Computed values

a learned potential, harmonic, on a structure that the potential relaxed and DFT didn't run on Pb₅Bi₃Te₁₀ (lead bismuth telluride) in P-3m1 finished: ratio of the lowest phonon gap's upper edge to its lower (1 if there is no gap) by a learned potential = 1, zero-point energy by a learned potential = 13.7 meV per atom, vibrational entropy at 298 K by a learned potential = 959 J/(mol K)
DFT (PBEsol) run on HfTaC₂ (hafnium tantalum carbide) in P4/mmm finished: mean linear thermal expansion coefficient at 300 K = 5.365 10⁻⁶/K, mean Grüneisen parameter at 300 K = 1.799, heat capacity at constant pressure at 300 K = 75.20 J/(mol K), entropy at 298.15 K = 79.28 J/(mol K) [lab value: HfTaC2 (alloy, Fm-3m): linear thermal expansion coefficient = 7.41 10⁻⁶/K (95.7% dense, 298 to 2273 K)]
PBEsol, quasi-harmonic to first order, at constant pressure run on EuTiNb2N4 in P-3m1 finished: heat capacity at constant pressure at 300 K by PBEsol = 156.8 J/(mol K)
DFT (PBEsol) run on CaAuBi in F-43m finished: lowest optical phonon at the zone centre (negative if imaginary) = 92.66 cm⁻¹, mean linear thermal expansion coefficient at 300 K = 15.69 10⁻⁶/K, mean Grüneisen parameter at 300 K = 1.852, heat capacity at constant pressure at 300 K = 74.94 J/(mol K), entropy at 298.15 K = 134.58 J/(mol K)
PET-OMAD-S (machine-learned potential) run on face-centered cubic gold (Au) finished: mean linear thermal expansion coefficient at 300 K = 16.72 10⁻⁶/K, mean Grüneisen parameter at 300 K = 3.353, heat capacity at constant pressure at 300 K = 25.77 J/(mol K), entropy at 298.15 K = 48.54 J/(mol K) [lab value: linear thermal expansion coefficient = 14.2 10⁻⁶/K (fcc, 293 K), Grüneisen parameter = 2.97, heat capacity = 26 J/(mol K), standard entropy = 47.4 J/(mol K) (298.15 K, evaluated compilation)]
PBEsol, harmonic run on tantalum dihydride (TaH2) in P6₃mc, element: H finished: ratio of the lowest phonon gap's upper edge to its lower (1 if there is no gap) by PBEsol = 3.53, zero-point energy by PBEsol = 162.0 meV per atom, vibrational entropy at 298 K by PBEsol = 40.8 J/(mol K), harmonic heat capacity at 298 K by PBEsol = 30.6 J/(mol K), mean frequency of H's vibrations by PBEsol = 1240 cm⁻¹, root-mean-square displacement of H along one axis at 298 K by PBEsol = 0.132 Å
a learned potential, harmonic, on a structure that the potential relaxed and DFT didn't run on MgRuGe (magnesium ruthenium germanide) in Pnma, element: Ge finished: ratio of the lowest phonon gap's upper edge to its lower (1 if there is no gap) by a learned potential = 1, zero-point energy by a learned potential = 34.9 meV per atom, vibrational entropy at 298 K by a learned potential = 92.1 J/(mol K), mean frequency of Ge's vibrations by a learned potential = 189 cm⁻¹, root-mean-square displacement of Ge along one axis at 298 K by a learned potential = 0.085 Å
DFT (PBEsol) run on hexagonal close-packed lutetium (Lu) finished: lowest optical phonon at the zone centre (negative if imaginary) = 72.34 cm⁻¹, mean linear thermal expansion coefficient at 300 K = 8.815 10⁻⁶/K, thermal expansion coefficient across the c axis at 300 K = 5.748 10⁻⁶/K, thermal expansion coefficient along the c axis at 300 K = 14.95 10⁻⁶/K, mean Grüneisen parameter at 300 K = 0.860, heat capacity at constant pressure at 300 K = 25.86 J/(mol K) [lab value: linear thermal expansion coefficient = 9.9 10⁻⁶/K (hexagonal), linear thermal expansion coefficient = 4.8 10⁻⁶/K (A3 (hP2), single crystal, in the basal plane, 297 K), linear thermal expansion coefficient = 20 10⁻⁶/K (along c, 295 K, CRC Handbook rare-earth table), Grüneisen parameter = 1.15 (hcp), heat capacity = 26.2 J/(mol K) (298 K)]
DFT-LDA run on rock-salt LaP in Fm-3m finished: mean linear thermal expansion coefficient at 300 K = 8.402 10⁻⁶/K, mean Grüneisen parameter at 300 K = 1.383, heat capacity at constant pressure at 300 K = 47.66 J/(mol K), entropy at 298.15 K = 66.28 J/(mol K) [lab value: heat capacity = 44.36 J/(mol K) (single crystal, 300 K, relaxation calorimetry)]
PET-OMAD-S (machine-learned potential) run on Li-Pt-Al compound LiPtAl₂ in Fm-3m finished: lowest optical phonon at the zone centre (negative if imaginary) = 191.5 cm⁻¹, mean linear thermal expansion coefficient at 300 K = 12.33 10⁻⁶/K, mean Grüneisen parameter at 300 K = 1.714, heat capacity at constant pressure at 300 K = 88.08 J/(mol K), entropy at 298.15 K = 101.84 J/(mol K)
r²SCAN, harmonic, at constant volume run on LiNi2Si in Fm-3m, element: Ni finished: harmonic heat capacity at 298 K by r2SCAN = 82.8 J/(mol K)
DFT (PBE) run on B2 CoAl in Pm-3m finished: mean linear thermal expansion coefficient at 300 K = 9.885 10⁻⁶/K, mean Grüneisen parameter at 300 K = 1.696, heat capacity at constant pressure at 300 K = 44.50 J/(mol K), entropy at 298.15 K = 43.92 J/(mol K) [lab value: standard entropy = 54.4 J/(mol K) (cubic, 298 K)]